Calculations on TaW3Se8 (P-6m2) (+0.8% biaxial strain in the (0001) plane) with rev-vdW-DF2 yield a computed energy band gap of 0.00 eV.
Calculations on Ir2ZnAl (P4/mmm) with r²SCAN yield a computed energy band gap of 0.00 eV.
With PBE+D3, we obtain for SiI4 (Pa-3) a computed energy band gap of 2.60 eV.
Calculations on Sc$_{5}$S$_{7}$ (C2/m, no. 12) with r²SCAN yield a computed energy band gap of 0.00 eV.
With r²SCAN, we obtain for In$_{5}$Bi (C2/m, no. 12) a computed energy band gap of 0.00 eV.
Calculations on Ti$_{3}$VN$_{2}$ (Imma, no. 74) with HSE yield a computed energy band gap of 0.00 eV.
Calculations on the (100) facet of BaRuIrGe$_{2}$ (I-4m2, no. 119) (17.1 Å thick) with HSE yield a computed energy band gap of 0.00 eV.
With r²SCAN, we obtain for Mn2Fe2Al7 (C2/m) a computed energy band gap of 0.00 eV.
With HSE, we obtain for C$_{12}$H$_{18}$Cl$_{4}$N$_{4}$Zn (P-1, no. 2) a computed energy band gap of 3.99 eV.
Calculations on CaCoFeF$_{6}$ (P4$_{2}$nm, no. 102) with HSE yield a computed energy band gap of 3.67 eV.
Calculations on Mg$_{2}$Hg$_{2}$ZnSe$_{5}$ (Imm2, no. 44) (cell parameters taken from Mg$_{2}$Cd$_{2}$ZnSe$_{5}$) with HSE yield a computed energy band gap of 1.63 eV.
Experimentally, LaCuOS (P4/nmm) has a band gap of 3.1 eV. Calculations on LaCuOS (P4/nmm) with HSEsol yield a computed energy band gap of 2.84 eV.
With HSE, we obtain for a random alloy of LaV0.75Ti0.25O3 (Pnma) a computed energy band gap of 1.26 eV.
With HSE, we obtain for PbLa$_{2}$Br$_{2}$ (P-3m1, no. 164) a computed energy band gap of 0.48 eV.
Calculations on AgAu$_{7}$CuSn$_{2}$ (Cm, no. 8) (-2.25% [100] uniaxial strain, lateral dimensions fixed) with HSEsol yield a computed energy band gap of 0.00 eV.
With HSE, we obtain for Cu2FeIrO4 (P-3m1) a computed energy band gap of 1.57 eV.
Measurements on YN (Fm-3m) find a band gap of 1.5 eV. With HSE, we obtain for rock salt yttrium nitride (Fm-3m, no. 225) a computed energy band gap of 1.08 eV.
With r²SCAN, we obtain for Sr$_{2}$AgGa (P4/mmm, no. 123) a computed energy band gap of 0.00 eV.
Calculations on K$_{2}$MgCl$_{2}$I$_{2}$ (I4/mmm, no. 139) (at 1.5 gigapascals) with GW (G₀W₀@PBEsol) yield a computed energy band gap of 6.10 eV.
With HSE, we obtain for Rb$_{3}$Nd$_{2}$HoTe$_{6}$ (C2/m, no. 12) (remark: 4f levels left out) a computed energy band gap of 1.92 eV.
Calculations on Ti$_{2}$TaNi (P4/mmm, no. 123) (cell parameters taken from Ti$_{2}$MoNi) with r²SCAN+rVV10 yield a computed energy band gap of 0.00 eV.
Calculations on Mo$_{3}$S$_{5}$Te (Cm, no. 8) with r²SCAN+SOC yield a computed energy band gap of 1.00 eV.
Calculations on Mg$_{2}$SnSiN$_{4}$ (I-4, no. 82) (+2% uniaxial deformation along [001]) with AM05 yield a computed energy band gap of 2.12 eV.
Calculations on Al3P2As (P3m1) (at 3 GPa) with GGA-PBEsol yield a computed energy band gap of 1.13 eV.
Calculations on Pr$_{2}$H$_{2}$SeS (P-3m1, no. 164) with HSE (remark: 4f levels left out) yield a computed energy band gap of 2.78 eV.
Calculations on Mg$_{2}$HgZnTe$_{4}$ (I-42m, no. 121) with M06-2X yield a computed energy band gap of 4.11 eV.
Measurements on CrB2 (P6/mmm) find a band gap of 0 eV (a metal, no gap). Calculations on chromium diboride (R-3m, no. 166) with HSE yield a computed energy band gap of 0.00 eV.
Calculations on Ba$_{7}$Ca$_{8}$Ni(O$_{2}$)$_{16}$ (P1, no. 1) with PBE0 yield a computed energy band gap of 4.52 eV.
With r²SCAN, we obtain for NbNi$_{12}$Sb$_{3}$ (P4/mmm, no. 123) a computed energy band gap of 0.00 eV.
With WC, we obtain for Au$_{3}$Ge (Pmmn, no. 59) a computed energy band gap of 0.00 eV.
Experimentally, ZnMnTe2 (alloy, F-43m) has an optical gap of 2.0 eV (UV-vis-NIR absorption edge). Calculations on ZnMnTe2 (P-4m2) with HSE yield a computed energy band gap of 2.60 eV.
Calculations on TlBi25O39 (P1) with HSE yield a computed energy band gap of 3.26 eV.